## zinc carbodiimide (space group R3m)
r2SCAN results
highest zone-centre line's slope with pressure: 9.38 cm⁻¹ per GPa
highest zone-centre line's Grüneisen parameter: 0.38
highest Raman-active line's slope with pressure: 9.38 cm⁻¹ per GPa
least Grüneisen parameter of a zone-centre line above 50 cm⁻¹: -3.02
bulk modulus under hydrostatic pressure: 88 GPa
highest vibration at Γ, without the longitudinal shift: 2160 cm⁻¹

## alpha-germanium(II) telluride (space group R3m), under biaxial strain of -2% in the (0001) plane
PBEsol results
lattice constant a: 4.077 Å
lattice constant c: 10.67 Å
density: 6.496 g/cm³
mean distance to the nearest neighbour: 2.801 Å
shortest distance from Ge to its first shell of neighbours: 2.801 Å
longest distance from Ge to its first shell of neighbours: 3.114 Å
measured: unstrained GeTe (R3m): a = 4.163 Å (powder X-ray diffraction), density = 6.2 g/cm³

## TiVCl6 (space group R-3), transition: Curie
r2SCAN+U fit to orders results
Curie-Weiss temperature by the fit to orders: 47 K
magnon bandwidth by the fit to orders: 10 meV
spin-wave stiffness by the fit to orders: 66 meV Å²

## Li2HgBr2 (space group I4/mmm)
r2SCAN+rVV10 results
magnetic moment: 0.0 μB/atom